monoclinic barium tin germanide (Ba2Sn2Ge) (C2/m, monoclinic) by r2SCAN => formation energy -0.62 eV/atom
inverse spinel Zn2SnO4 (Imma) by r2SCAN => strongest Raman line 648 cm-1, strongest Raman line percent of area 58, strongest Raman line efficiency 160 ×10⁻⁹ per cm per sr, total Raman efficiency 270 ×10⁻⁹ per cm per sr, mean electronic permittivity 4.08; vs lab value: Zn2SnO4 (Fd-3m): electronic permittivity 4.06 (film, optical reflectance)
trigonal IrCuSn2 intermetallic (P-3m1, trigonal) by r2SCAN => formation energy -0.15 eV/atom
cubic TiIrZnAl intermetallic (F-43m, cubic) by r2SCAN => volume 14.3 Å³/atom
Rh (001) bonded to orthorhombic perovskite-structured LaScO3 (100) by r2SCAN+rVV10 (remark: this method failed a lab check: a work of adhesion's change between two substrates) => work of separation 1.94 J/m², work of adhesion (at most twice the metal's surface energy) 1.94 J/m², contact angle 112 degrees
orthorhombic barium gadolinium selenide (BaGd2Se4) (Pnma, orthorhombic) by r2SCAN+rVV10 => mean electron effective mass 0.53 m_e
orthorhombic PbSi3CGe3 (Pmm2, orthorhombic) by PET-MAD-S 1.6 (machine-learned potential) => lowest optical phonon at the zone centre (negative if imaginary) 79.81 cm⁻¹
orthorhombic Co2Si (100)/cubic C (100) interface by r2SCAN+rVV10 => shortest distance across 1.89 Å, interface dipole -1.36 eV
rhombohedral sodium lead selenide (Na3PbSe) (R-3m, rhombohedral) by r2SCAN+rVV10 => density 4.24 g/cm³, energy above competing phases 46 meV/atom, cohesive energy 2.65 eV/atom, states at Fermi level 0.01 per eV per atom
tetragonal lanthanum tin oxide (La6Sn3O2) (I4/mmm, tetragonal), (101) face, top layer La, then O by r2SCAN => work function 2.18 eV
tetragonal carbon dioxide (P4_2/mnm, tetragonal), starting from the P41212 structure by rVV10 => formation energy -1.44 eV/atom
orthorhombic La4Ni4Ge2AsP (Imm2, orthorhombic) by LDA => density of states within about 0.4 eV of the Fermi level 0.719 states/eV per atom